When TaO2Cl in Cmcm is calculated with r2SCAN+rVV10, the incompressibility is 67 GPa.
When Na4Cu3FeO8 in P-1 is calculated with r2SCAN+U, the incompressibility is 89 GPa.
We ran r2SCAN+U+rVV10 on C14H28CoN2O12 in P-1 and found that its incompressibility is 17 GPa.
When As2 Rh3 Se4 in No. 61 is calculated with r²SCAN, the incompressibility is 133 GPa.
We ran r²SCAN on La6 Rh1 Zn1 in No. 139 and found that its incompressibility is 38 GPa.
When ordered Al0.5In0.5GaO3 in No. 8 is calculated with SevenNet-l3i5+D3(BJ) (machine-learned potential), the incompressibility is 65 GPa.
We ran PBEsol on Ba2UNiO6 in Fm-3m and found that its incompressibility is 129 GPa.
When CuC3N3H4Cl in No. 2 is calculated with r2SCAN+rVV10, the incompressibility is 25 GPa.
We ran r2SCAN+rVV10 on K1 S2 Tb1 in No. 166 and found that its incompressibility is 50 GPa.
When Co1 Ni1 Sc1 Zr1 in No. 216 is calculated with r²SCAN, the incompressibility is 120 GPa.
When Cu4 Nb4 Si4 Ta1 in No. 87 is calculated with r²SCAN, the incompressibility is 197 GPa.
When B2 Fe5 Ge1 in No. 140 is calculated with r²SCAN, the incompressibility is 196 GPa.
When Ca1 Cu1 La1 Pd1 in No. 38 is calculated with SevenNet-0 (machine-learned potential), the incompressibility is 50 GPa.
When Au3 Ga1 Zr2 in No. 69 is calculated with r²SCAN, the incompressibility is 144 GPa.
We ran PBEsol on ordered ZnSe0.2Te0.8 in No. 160 and found that its incompressibility is 52 GPa.
We ran HSE06 on TiMoGe2Si2 in F222 and found that its incompressibility is 164 GPa.
We ran PBEsol on Au2 Ca1 Si2 in No. 139 and found that its incompressibility is 106 GPa.
When Ir1 Sb1 Te1 in No. 198 is calculated with r2SCAN+rVV10, the incompressibility is 139 GPa.
When antarcticite (CaCl2·6H2O) is calculated with r2SCAN+rVV10, the incompressibility is 28 GPa.
When Ca8 O24 Tc1 Ti7 in No. 2 is calculated with r²SCAN, the incompressibility is 191 GPa.
We ran r2SCAN+U on VMoF6 in R-3 and found that its incompressibility is 31 GPa.
We ran r²SCAN on hexagonal WC in No. 187 and found that its incompressibility is 405 GPa. Experimentally, it has a bulk modulus of 384 GPa (multi-anvil XRD equation of state).
We ran r2SCAN+rVV10 on C14H16N6NiO4S2 in No. 2 and found that its incompressibility is 15 GPa.
When O3 Ti2 in No. 15 is calculated with r2SCAN+U, the incompressibility is 194 GPa. Measurements on O3 Ti2 (R-3c) find a bulk modulus of 207.6 GPa (adiabatic).